Q: What does HSE06 give for a thin (001)-oriented layer of Ta₂W (thickness ≈ 10 Å, Ti substituted for the outermost Ta)?
A: The DOS within ~0.2 eV of EF is 0.605 states/eV per atom.

Q: What does PBEsol give for AlB2-type chromium diboride?
A: The DOS within ~0.2 eV of EF is 0.862 states/eV per atom, the avg. Fermi velocity vF is 2.708 10⁵ m/s, the spin polarization near EF is 56.25 % and the highest spin magnetic moment among all atomic sites is 0.544 μ_B.
When CrB2 (P6/mmm) is measured, the ordered moment is 0.5 μB (hexagonal C32 (AlB2-type), single crystal, for Cr, neutron scattering).

Task: estimate the HSE06 result for LiMn₃S₄F₂ (P3̄m1, #164) (uniaxially strained by +2% along [112̄0], zero transverse strain).
Answer: DOS within ~0.2 eV of EF 0.136 states/eV per atom, spin polarization near EF 100 % and highest spin magnetic moment among all atomic sites 4.278 μ_B

Task: estimate the HSE06 result for PdNi₂Al (P4/mmm, #123) (-0.5% [001] uniaxial strain).
Answer: DOS within ~0.2 eV of EF 0.235 states/eV per atom, spin polarization near EF 6.04 %, highest spin magnetic moment among all atomic sites 0.770 μ_B, strain-induced change in total energy 0.161 meV per atom and uniaxial stress σ (positive in tension) -0.867 GPa

Task: estimate the v2-sregTM result for the (110) CaZrIr₂ surface (P4/mmm, #123) (9.1 Å thin film) (remark: doubtful).
Answer: DOS within ~0.2 eV of EF 0.822 states/eV per atom

Task: estimate the r2SCAN+SOC result for the (101̄0) SrAu₃ surface (R3̄m, #166) (12.1 Å thin film).
Answer: DOS within ~0.2 eV of EF 0.264 states/eV per atom

Q: What does WC give for Ti₄TaCo₃ (P4/mmm, #123) (-0.8% [110] uniaxial strain)?
A: The DOS within ~0.2 eV of EF is 1.059 states/eV per atom.

Task: estimate the LDA result for L12 CrPt₃ (ε_biax = -0.75% in the (001) plane).
Answer: DOS within ~0.2 eV of EF 1.139 states/eV per atom, spin polarization near EF 59.30 %, highest spin magnetic moment among all atomic sites 2.640 μ_B, strain-induced change in total energy 1.899 meV per atom and mean in-plane stress σ∥ (positive = tensile) -2.978 GPa
In experiments on unstrained CrPt3 (Pm-3m), the ordered moment is 2.88 μB (for Cr, polarized neutron diffraction).

Task: estimate the HSE06 result for HfTiMoAg (P4mm).
Answer: DOS within ~0.2 eV of EF 0.606 states/eV per atom and avg. Fermi velocity vF 4.601 10⁵ m/s

Q: What does HSE06 give for TiIrRhIn (I4̄m2, #119) (ε_biax = -0.5% in the (001) plane)?
A: The DOS within ~0.2 eV of EF is 0.230 states/eV per atom, the avg. Fermi velocity vF is 8.025 10⁵ m/s, the strain-induced change in total energy is 0.727 meV per atom and the mean in-plane stress σ∥ (positive = tensile) is -1.562 GPa.

Task: estimate the r2SCAN+SOC result for LuScMn₄C₄ (F222, #22) (ε_biax = +1.2% in the (001) plane).
Answer: DOS within ~0.2 eV of EF 0.714 states/eV per atom

Q: What does rev-vdW-DF2 give for PtTa₂S₂Se₄ (P3m1, #156)?
A: The DOS within ~0.2 eV of EF is 0.767 states/eV per atom.